Simulation summary

formula  symmetry  system  experiment  theory  remark  result
CoAc2CaO6  P21/c, #14  -  -  r²SCAN+U  -  avg. spin mag. moment per Co (own + induced) 1 Bohr magnetons
C3H5N7O2  Cc, #9  -  -  r²SCAN+rVV10  -  H–N nearest-neighbor distance 1.03 Å; C–H nearest-neighbor distance 1.08 Å; O–N nearest-neighbor distance 1.29 Å; C–N nearest-neighbor distance 1.30 Å; NN N–N separation 1.32 Å; C–O nearest-neighbor distance 1.33 Å
ZrTb3Na3S8  R-3m, #166  -  -  r²SCAN shifted to the HSE06 gap  -  real part of the refractive index at 589 nm with the electric field perpendicular to c 2.52; real part of the refractive index for E ∥ c at 589 nm 2.28
AuNi2CuN  P4/mmm, #123  -  -  r²SCAN  -  ρλ along the c-axis 24.99 10⁻¹⁶ Ω m²
ordered In0.5Ga2.5BP4  R3m, #160  -1.6% [0001] uniaxial strain  -  HSE  -  calculated min. direct gap 0.787 eV
GaCrF3  P-1  -  -  r²SCAN+U+rVV10  -  valence band DOS mass 1.3 m_e; NV (300 K) 3.7e+19 per cm³; energy separation to the next valence band of the same spin 0.97 eV
Al4Ga3AgSr2  P-4m2, #115  -  -  r²SCAN  -  G-modulus 37.5 GPa; Young modulus 93.6 GPa; Poisson's ratio (μ) 0.25; density ρ 4.70 g/cm3; K 61.7 GPa; AU 0.07
SnSr2Te3  Immm, #71  holes in the valence band  -  HSE06+SOC  -  S at carrier concentration 1e+18 cm⁻³ and T = 600 K 679 uV/K; S at carrier concentration 1e+19 cm⁻³ and T = 600 K 481 uV/K; S at carrier concentration 1e+20 cm⁻³ and T = 600 K 282 uV/K; S at carrier concentration 1e+21 cm⁻³ and T = 600 K 74 uV/K
AgNaSiF6  P312, #149  -  -  r²SCAN  -  electric field gradient Vzz at Si 0.037 ×10²¹ V/m²; η of the EFG at Si 0.00; electric field gradient Vzz at F 11.8 ×10²¹ V/m²; η of the EFG at F 0.41
PdDyAs  Pnma, #62  -  -  r²SCAN  -  L* (CIELAB colour) 74; colour parameter a* 0.00; CIELAB b* 2; chroma C* 2
ZrMo2O8  C2/c  holes  -  HSE06+SOC  -  peak τ-scaled power factor σS²/τ at 300 K 14 ×10¹⁰ W/(m K² s); peak τ-scaled power factor σS²/τ at 600 K 19 ×10¹⁰ W/(m K² s); peak τ-scaled power factor σS²/τ at 900 K 20 ×10¹⁰ W/(m K² s)
Mn3Co3Cu2O16  Cm, #8  -  -  r²SCAN+U  -  mean Cu Bader volume 7.9 Å^3; mean Co Bader volume 6.6 Å^3; mean Mn Bader volume 6.6 Å^3; mean O Bader volume 11.7 Å^3
Pt3Nb  Pm-3m, #221  at the lattice parameters of NbRh3  -  optPBE-vdW  -  calculated bandgap energy 0.00 eV
CaSnO3  R-3  -  -  GGA-PBEsol  -  softest optical mode frequency at q = 0 (negative if unstable) 151.3 cm^-1
film of MgO (100) (Fm-3m) on CdSnAs2 (100) (I-42d)  -  -  -  r²SCAN+rVV10  -  interfacial work of separation 0.233 J/m2; minimum interfacial distance 2.93 Å; interfacial dipole -0.148 eV
FeSi4As4  P1, #1  -  -  r²SCAN  signs depend on the cell's orientation  piezoelectric charge constant (d11) 1.4 pC/N; piezoelectric charge constant (d12) 0.1 pC/N; piezoelectric charge constant (d13) -1.2 pC/N; piezoelectric charge constant (d14) 0.1 pC/N; piezoelectric charge constant (d15) 0.4 pC/N; piezoelectric charge constant (d16) -0.3 pC/N
Sn6MgLa  P4/mmm, #123  -  -  r²SCAN  -  optical absorption per unit volume of a small spherical particle in water between 400 and 700 nm 10 μm²/μm³; optical absorption per unit volume of a small spherical particle in water between 700 and 1350 nm 1.7 μm²/μm³
Ni2Y5As  I4/mcm, #140  -  -  r²SCAN  -  mean Y Bader volume 18.6 Å^3; mean Ni Bader volume 27.4 Å^3; mean As Bader volume 35.0 Å^3
ordered Ge0.75Si0.25  C2, #5  -  -  optB88-vdW  -  calculated largest energy gap near the Fermi level 0.643 eV; calculated energy gap between occupied and unoccupied states 0.643 eV
film of Pt (111) (Fm-3m) on BaPd (010) (Cmcm)  -  -  -  r²SCAN+rVV10  -  interfacial work of separation 2.26 J/m2; minimum interfacial distance 2.78 Å; Φ(film) − Φ(substrate) 3.67 eV
C20H16Br2  P-1, #2  (001) plane strained biaxially by +0.8%  unstrained C20H16Br2 (P-1): volume = 10.60 Å³/atom (133 K, diffraction)  r²SCAN+rVV10  -  average volume per atom 10.3 Å^3/atom
MgK6O4  P63mc, #186  temperature: 300 K  -  r²SCAN  -  third-order anharmonic force in classically sampled thermal configurations as a percent of the harmonic force 22; percentage of the inverse lifetime of heat-carrying phonons due to four-phonon collisions 8; wave-like tunneling share of κL in percent 20
IrTiMnO6  P42nm, #102  -  -  r²SCAN+U  -  maximum magnetic moment on an individual atom 2.71 Bohr magnetons; saturation magnetic polarisation Js 0.25 T; E(lowest non-FM order) − E(FM) 37 meV per magnetic atom
PtNi2Ta  Cmcm, #63  -  -  r²SCAN  -  density of states at the Fermi level with spin-orbit coupling 0.49 per eV per atom; binding energy per atom relative to free atoms (SOC included) 5.96 eV atom⁻¹